{"compound": "CdZn6Al", "space_group": "No. 187", "method": "r2SCAN", "density [g/cm³]": 7.04, "energy above competing phases [meV/atom]": 75, "cohesive energy [eV/atom]": 1.61, "states at Fermi level [per eV per atom]": 0.24}
{"compound": "B2 ruthenium aluminide", "space_group": "No. 221", "method": "isotropic Eliashberg theory in PBEsol", "superconducting temperature by isotropic Eliashberg theory [K]": 0.1}
{"compound": "CrMnP", "space_group": "No. 189", "method": "PBE", "density [g/cm³]": 6.38, "energy above competing phases [meV/atom]": 80, "cohesive energy [eV/atom]": 4.27, "states at Fermi level [per eV per atom]": 0.59}
{"compound": "InSnTeI", "space_group": "Pmn21", "method": "mBJ", "theoretical excess of the least direct gap over the band gap in mBJ [eV]": 0.17}
{"compound": "PdSn2", "space_group": "I4/mcm", "method": "r2SCAN", "shear modulus [GPa]": 30, "Young's modulus [GPa]": 81}
{"compound": "Li2WO3(TeO3)", "space_group": "No. 159", "method": "r2SCAN+rVV10", "theoretical band gap [eV]": 3.57}
{"compound": "Pd2ZrSi2", "space_group": "I4/mmm", "system": "on the lattice of Fe2ZrSi2", "method": "LDA", "theoretical band gap [eV]": 0.00}
{"compound": "CaCo2Ge2", "space_group": "No. 139", "system": "wavelength: 633, thickness: 10", "method": "PBEsol, from the optical spectrum", "plasma energy of the free electrons [eV]": 3.77}
{"compound": "SrZnPF", "space_group": "P4/nmm", "method": "r2SCAN", "volume [Å³/atom]": 18.1, "experiment": "volume = 18.31 Å³/atom (diffraction)"}
{"compound": "InGaTe2", "space_group": "No. 12", "method": "HSE06 with spin-orbit coupling", "theoretical band gap [eV]": 0.91}
{"compound": "LiCaF3", "space_group": "No. 221", "method": "PBEsol", "remark": "without LO-TO splitting", "highest zone-center phonon frequency [cm-1]": 580}
{"compound": "BNH2", "space_group": "No. 160", "method": "r2SCAN+rVV10", "formation energy [eV/atom]": -0.67}
{"compound": "AlB2-type scandium diboride", "system": "(10-10) biaxial strain, ε = +1.6%", "method": "PBEsol", "volume [Å³/atom]": 10.1, "experiment": "unstrained ScB2 (P6/mmm): volume = 10.08 Å³/atom (diffraction)"}
{"compound": "Ta2Co3Si4", "space_group": "No. 64", "method": "r2SCAN", "net magnetic moment [μB/atom]": 0.00}
{"compound": "MoAg", "space_group": "Cmmm", "method": "PBEsol", "lowest optical phonon at the zone centre (negative if imaginary) [cm⁻¹]": 84.22}
{"compound": "CaLaAlO4", "space_group": "No. 107", "method": "HSE06", "theoretical least direct gap [eV]": 4.93}
{"compound": "hcp lithium", "system": "+3% strain along the [0001] axis, no transverse cell relaxation", "method": "PBEsol", "density of states within about 0.2 eV of the Fermi level [states/eV per atom]": 0.489, "mean Fermi velocity [10⁵ m/s]": 7.811, "Drude plasma energy (mean over directions) [eV]": 6.494, "Drude plasma energy (in the basal plane) [eV]": 6.576, "Drude plasma energy (along c) [eV]": 6.327, "resistivity times mean free path, ρλ (mean over directions) [10⁻¹⁶ Ω m²]": 9.786, "experiment": "unstrained Li (Im-3m): plasma energy = 6.4 eV (by fitting optical data)"}
{"compound": "AgCuS (silver copper sulfide)", "space_group": "No. 63", "method": "r2SCAN", "mean electron effective mass [m_e]": 0.60}
{"compound": "ZB gallium arsenide", "method": "PET-OMAD-S (machine-learned potential)", "shear modulus (Hill average) [GPa]": 37.59, "Young's modulus (Hill average) [GPa]": 94.23, "elastic constant C11 [GPa]": 97.14, "elastic constant C12 [GPa]": 46.93, "elastic constant C44 [GPa]": 49.27, "Poisson's ratio (Hill average)": 0.253, "experiment": "shear modulus = 48.8 GPa (zincblende, isotropic polycrystal average), Young's modulus = 119 GPa (single crystal), C11 = 117.6 GPa (single crystal), C12 = 53.8 GPa (zincblende, 300 K, recommended value), C44 = 60.4 GPa, Poisson's ratio = 0.24"}
{"compound": "Mg2SnSiO6", "space_group": "R3", "method": "PBEsol", "remark": "doubtful", "hole mass (harmonic mean over directions) [m_e]": 2.277}
{"compound": "Ba2NdGaO5", "space_group": "No. 4", "method": "r2SCAN", "hydrostatic piezoelectric coefficient [pC/N]": 1.7, "least principal strain coefficient in a field along the polar axis [pC/N]": -11.1, "largest piezoelectric shear coefficient [pC/N]": 23.9, "largest coupling of a shear thickness vibration [%]": 9.1}
{"compound": "TaAs (tantalum arsenide)", "space_group": "No. 109", "system": "(001) biaxial strain, ε = +1%", "method": "PBEsol", "lowest optical phonon at the zone centre (negative if imaginary) [cm⁻¹]": 120.1}
{"compound": "AgInSe2 (silver indium selenide)", "space_group": "No. 33", "method": "r2SCAN+rVV10", "net magnetic moment [μB/atom]": 0.00}
{"compound": "MgRh2Ge", "space_group": "Fm-3m", "method": "a learned potential, quasi-harmonic to first order, on a structure that the potential relaxed and DFT didn't", "mean linear thermal expansion at 300 K by a learned potential [10⁻⁶/K]": 11.1, "mean linear thermal expansion from 300 to 1000 K by a learned potential [10⁻⁶/K]": 11.7, "mean Grüneisen parameter at 300 K by a learned potential": 2.17, "thermal pressure coefficient at 300 K by a learned potential [MPa/K]": 6.04, "thermal expansion along a at 300 K by a learned potential [10⁻⁶/K]": 11.1, "thermal expansion along b at 300 K by a learned potential [10⁻⁶/K]": 11.1}